Calculated properties

optB88-vdW gives Hf1 Pt1 S2 Se2 (P-3m1) a mean atomic volume of 22.8 Å^3/atom.
PBEsol predicts that Cd4 Mg3 S2 Te6 Zn1 (Cm) has a mean atomic volume of 30.3 Å^3/atom.
r2SCAN+D3(BJ) predicts that Hf2 Pd1 Si2 (Immm) (P = 1.5 GPa) has a mean atomic volume of 16.1 Å^3/atom.
r2SCAN+U+rVV10 predicts that Cl4 Ga2 Mn1 (Pbam) has a mean atomic volume of 25.4 Å^3/atom.
MACE-MPA-0+D3(BJ) (machine-learned potential) gives krypton (Fm-3m) a mean atomic volume of 48.9 Å^3/atom.
SevenNet-l3i5 (machine-learned potential) gives MgHg2Zn3Te6 (P3m1) a mean atomic volume of 32.9 Å^3/atom.
When AgGaO2 (Pna21) is measured, the volume is 13.59 Å³/atom (293 K, diffraction). r2SCANh gives delafossite silver gallium oxide (R-3m) a mean atomic volume of 11.9 Å^3/atom.
PET-OMAD-S (machine-learned potential) gives Nb1 Pt4 Ta3 (Fmm2) a mean atomic volume of 15.9 Å^3/atom.
SCAN+rVV10 predicts that Sr2Pd3Ge (R-3m) has a mean atomic volume of 19.8 Å^3/atom.
r²SCAN predicts that Mo1 V1 W1 (C2/m) has a mean atomic volume of 14.9 Å^3/atom.
SevenNet-0 (machine-learned potential) predicts that Hf1 N2 Ti1 Zr2 (Amm2) has a mean atomic volume of 15.2 Å^3/atom.
r²SCAN predicts that Cu12 Y1 (I4/mmm) has a mean atomic volume of 12.9 Å^3/atom.
In experiments on SrAl2O4 (P21), the volume is 13.71 Å³/atom (diffraction). r²SCAN predicts that strontium aluminate (Ama2) has a mean atomic volume of 13.8 Å^3/atom.
Experiment gives SnTe (Fm-3m) a volume of 31.55 Å³/atom (diffraction). r²SCAN predicts that α-tin telluride has a mean atomic volume of 32.9 Å^3/atom.
r²SCAN predicts that Sc4CNS2 (P2/m) has a mean atomic volume of 14.7 Å^3/atom.
TPSS gives Nb3MoAl2B2 (P3m1) a mean atomic volume of 14.9 Å^3/atom.
r²SCAN gives Ac1 Lu1 S3 (Cmcm) a mean atomic volume of 24.8 Å^3/atom.
Experiment gives Pd3P2S8 (P-3m1) a volume of 22.54 Å³/atom (diffraction). HSE06 gives Pd3P2S8 (P-3m1) a mean atomic volume of 25.8 Å^3/atom.
r²SCAN predicts that Fe1 Li1 O4 Si1 (Pna21) has a mean atomic volume of 16.5 Å^3/atom.
SG4 gives Au2 Ga1 Ti3 (P4/mmm) a mean atomic volume of 15.9 Å^3/atom.
WC gives Pb1 Sb1 Ti2 Zr2 (I4mm) a mean atomic volume of 20.8 Å^3/atom.
PBEsol gives PtIr2Cu3 (P-6m2) a mean atomic volume of 13.2 Å^3/atom.
r²SCAN predicts that Ag1 Au5 (P4/mmm) has a mean atomic volume of 17.5 Å^3/atom.
r²SCAN gives Sr4Ca3 (I4/mmm) a mean atomic volume of 50.4 Å^3/atom.
r²SCAN predicts that Ag1 Mg2 Pd1 (P4/mmm) has a mean atomic volume of 16.9 Å^3/atom.
optB86b-vdW predicts that As1 F32 Ge7 (I-43m) has a mean atomic volume of 16.2 Å^3/atom.
PBEsol gives Nb2S5 (Fdd2) (remark: doubtful) a mean atomic volume of 27.9 Å^3/atom.
r²SCAN predicts that Al3 Co1 Cu1 (P-3m1) has a mean atomic volume of 13.9 Å^3/atom.
In the lab, Br1 Fe1 O5 Te2 (P21/c) shows a volume of 16.67 Å³/atom (291 K, diffraction). r2SCAN+U+rVV10 predicts that Br1 Fe1 O5 Te2 (P21/c) has a mean atomic volume of 16.6 Å^3/atom.
PBEsol predicts that Ge2 Pb1 S1 Te2 (Cm) has a mean atomic volume of 26.1 Å^3/atom.
r2SCAN+rVV10 predicts that Au1 C1 Cs5 O5 (Pmm2) has a mean atomic volume of 27.2 Å^3/atom.
PBEsol gives Co3 Fe2 Ge1 (P-3m1) a mean atomic volume of 11.2 Å^3/atom.